Computed values

monoclinic Sr2InF7 (strontium indium fluoride) (P2_1/c)
functional: DFT (r2SCAN)
indium electric field gradient (Vzz): -3.80 ×10²¹ V/m²
EFG asymmetry (In): 0.32
In quadrupolar coupling magnitude: 71.0 MHz
In NQR frequency ν_NQR (highest line): 11.7 MHz

tetragonal Ca2AuZn4Ga3 intermetallic (P-4m2)
functional: DFT (r2SCAN)
bare Drude plasma energy: 5.82 eV
unscreened plasma energy (minimum over polarisation directions): 5.19 eV
energy of the lowest plasmon mode: 12.70 eV
−ε′/ε″ (633 nm): 0.37
solar-weighted absorptance of an optically thick sample: 31 %
VLT (10 nm film): 28 %

tetragonal Ca4MgIn5 intermetallic (P4/mmm)
functional: DFT (r2SCAN)
absorption cross section per unit volume of a small sphere in water from 400 to 700 nm: 22 μm²/μm³
absorption cross section per unit volume of a small sphere in water from 700 to 1350 nm: 4.2 μm²/μm³

rhombohedral Bi2Ge2Te5 (R3m)
functional: r2SCAN+rVV10 and r2SCAN
Froehlich coupling parameter of the electron polaron: 0.232
Eb (electron polaron): 3.2 meV
electron polaron mass: 0.23 mₑ
effective LO phonon energy ħω_LO: 14 meV

monoclinic Sn3Pb2SeTe4 (C2/m)
functional: PET-OMat-S (machine-learned potential)
E_form: -0.37 eV/atom

orthorhombic InVO4 (indium vanadium oxide) (Cmcm)
functional: HSEsol
E_form: -2.17 eV/atom

monoclinic CoO2 (cobalt oxide) (C2/m), at 600 K
functional: r2SCAN+U+rVV10
median group velocity vg of the heat carriers in the most thermally resistive direction: 1.5 km s⁻¹
median lifetime of the phonons responsible for heat conduction along the hardest heat-flow direction: 13 ps

orthorhombic SrAl4S7 (strontium aluminum sulfide) (Pmn2_1)
functional: r2SCAN+SOC
spin splitting ΔEVB: 0.00 meV
SOC-induced conduction-band spin splitting: 0.00 meV

palmierite-type Sr3V2O8
functional: DFT-PBEsol
highest phonon frequency at q = 0 for the cell used in the calculation: 888.8 cm-1

orthorhombic AuAsSe (Pca2_1), at 600 K
functional: r2SCAN+rVV10
a-axis lattice thermal conductivity: 0.65 W/(m·K)
phonon thermal conductivity along b: 5.5 W/(m·K)
κL along c: 4.6 W/(m·K)

tetragonal LaCu2GaSn intermetallic (P4/nmm)
functional: DFT (r2SCAN)
lanthanum electric field gradient (Vzz): 4.55 ×10²¹ V/m²
EFG asymmetry (La): 0.00
La quadrupolar coupling magnitude: 22.7 MHz
La NQR frequency ν_NQR (highest line): 4.86 MHz
gallium electric field gradient (Vzz): -5.00 ×10²¹ V/m²
EFG asymmetry (Ga): 0.00

Ti2Ni4ZnAl (P-3m1)
functional: DFT (LDA)
density of states within about 0.2 eV of the Fermi energy: 0.785 states/eV per atom

orthorhombic Mg6Pd3Ga intermetallic (Cmc2_1)
functional: DFT (r2SCAN)
nearest-neighbour bond length d(Mg–Pd): 2.64 Å
nearest-neighbour bond length d(Mg–Ga): 2.72 Å

Sr3Cu2O4F2 (I4/mmm)
functional: r2SCAN+U
O quadrupolar coupling magnitude: 6.89 MHz
O NQR frequency ν_NQR (highest line): 1.98 MHz
fluorine electric field gradient (Vzz): -0.98 ×10²¹ V/m²
EFG asymmetry (F): 0.00

orthorhombic CaB4Se7 (Pmn2_1)
functional: DFT (r2SCAN)
average Ca Bader charge: 1.55 e
average B Bader charge: 0.79 e
average Se Bader charge: -0.68 e

monoclinic Au7Sb (gold antimonide) (C2/m), Mössbauer hyperfine parameters of 121Sb
functional: DFT (r2SCAN)
isomeric shift of Sb referred to InSb: -3.73 mm/s
quadrupole coupling eQV_zz at the Sb site: 2.55 mm/s
antimony electric field gradient (Vzz): -5.82 ×10²¹ V/m²
EFG asymmetry (Sb): 0.89

orthorhombic Li2PoO3 (Cmme)
functional: r2SCAN+rVV10
density of states effective mass of holes: 6.4 mₑ
effective valence band density of states (300 K): 4e+20 cm^-3
splitting of the top two valence bands: 0.16 eV

I41/amd ScVO4(110) on Pmn21 Cu3AsS4(110)
functional: r2SCAN+rVV10
ideal work of separation: 0.33 J m⁻²
shortest interfacial contact distance: 2.07 Å
interface dipole potential: 0.22 eV

tetradymite Bi2Te2S
functional: r2SCAN+rVV10
elastic constant C11: 79.3 GPa
elastic constant C12: 20.5 GPa
elastic constant C13: 17.2 GPa
elastic constant C33: 31.8 GPa
elastic constant C44: 14.9 GPa
elastic constant C14: -7.7 GPa

RbUO2(NO3)3 (R-3c)
functional: r2SCAN shifted to the HSE06 gap
energy at which direct absorption first reaches 1 per micrometre: 4.93 eV
computed onset energy in excess of the band gap Eg: 0.00 eV
energy at which direct absorption first reaches 10 per micrometre: 5.50 eV
direct-transition absorption coefficient α(589 nm): 0.00 per μm
ideal solar cell efficiency for a 0.5 μm thick absorber with direct absorption only: 0.0 %

orthorhombic MnWO4 (manganese tungsten oxide) (Cmcm)
functional: PBEsol+DMFT
remark: not the ground state
largest lasting magnetic moment of any d shell in the paramagnetic regime: 4.811 Bohr magnetons
highest instantaneous on-site magnetic moment of the d electrons: 4.831 Bohr magnetons

tetragonal Y2MgSn2 intermetallic (P4/mbm)
functional: r2SCAN with spin-orbit coupling
signed inversion gap at the r2SCAN level (positive if normal, negative if inverted): -0.72 eV

monoclinic AgV3O8 (silver vanadium oxide) (P2_1/m)
functional: r2SCAN+SOC
remark: The undoped crystal's own electrons and holes change the coefficient by 10 μV/K or more up to 10¹⁸ per cm³ at 600 K and up to 10²⁰ at 900 K, and the second set's often at heavier doping and lower temperature too. Those values, of which some even have their sign reversed, hang on the gap, and on giving electrons and holes the same relaxation time. r2SCAN usually makes a gap too narrow. HSE06 gives these bands a gap of 2.04 eV; The holes are so heavy that they may hop rather than move in bands, which the calculation assumes
electrical conductivity per relaxation time σ/τ of the undoped material at 600 K: 0.0024 ×10¹⁸ per Ω m s
electrical conductivity per relaxation time σ/τ of the undoped material at 900 K: 0.064 ×10¹⁸ per Ω m s

gamma'-MoC
functional: r2SCAN+D4
elastic constant C33: 501 GPa
elastic constant C44: 157 GPa
elastic constant C66: 191 GPa

tetragonal K7Au3O2 (potassium gold oxide) (I4/mmm)
functional: r2SCAN shifted to the HSE06 gap
refractive index perpendicular to the c axis at 589 nm: 2.18
index of refraction for c-polarized light (589 nm): 2.33

tetragonal HoAgTe2 (holmium silver telluride) (P-42_1m), CB electrons
functional: r2SCAN+SOC
remark: The undoped crystal's own electrons and holes change the coefficient by 10 μV/K or more up to 10¹⁸ per cm³ at 900 K, and the second set's often at heavier doping and lower temperature too. Those values hang on the gap, and on giving electrons and holes the same relaxation time. r2SCAN usually makes a gap too narrow. In the DFT code and without spin-orbit coupling, HSE06 gives these bands a gap of 1.42 eV
maximum power factor per unit relaxation time (PF/τ) at 300 K: 9.2 ×10¹⁰ W/(m K² s)
maximum power factor per unit relaxation time (PF/τ) at 600 K: 35 ×10¹⁰ W/(m K² s)
maximum power factor per unit relaxation time (PF/τ) at 900 K: 65 ×10¹⁰ W/(m K² s)

Tb(OH)2Cl (P21/m)
functional: r2SCAN+rVV10
root-mean-square displacement of Tb along one axis at 0 K: 0.033 Å
root-mean-square displacement of O along one axis at 0 K: 0.057 Å
root-mean-square displacement of H along one axis at 0 K: 0.140 Å
root-mean-square displacement of Cl along one axis at 0 K: 0.056 Å

cubic TaRuIrZn intermetallic (F-43m)
functional: hybrid DFT (HSE06)
computed Eg (direct): 0.22 eV
bandgap calculated with spin–orbit coupling (SOC): 0.19 eV
computed smallest same-k valence-to-conduction gap with SOC: 0.27 eV

PuBr3-type DyCl3(001)/orthorhombic perovskite YScO3(001) heterointerface
functional: r2SCAN+rVV10 with HSE06 band edges
remark: 4f levels left out
ΔEv (film relative to the substrate): 0.37 eV
ΔEc (film relative to the substrate): -1.15 eV

Zr2SiN4 (Fddd)
functional: DFT (r2SCAN)
cell volume per atom: 11.9 Å^3/atom

trigonal CaZn2N2 (calcium zinc nitride) (P-3m1)
functional: r2SCAN0
computed band gap Eg: 2.89 eV
expt.: band gap 1.9 eV (crystalline CaZn2N2, powder, 300 K, optical absorption)

monoclinic PtSnSe4 (platinum tin selenide) (C2/m)
functional: r2SCAN+rVV10
highest phonon frequency ω_max: 235 cm-1
highest long-wavelength LO phonon frequency ωLO: 235 cm-1
phonon band centre: 155 cm-1
first-moment Debye temperature: 297 K
maximum phonon gap: 0 cm-1
zero-point energy: 28.8 meV atom⁻¹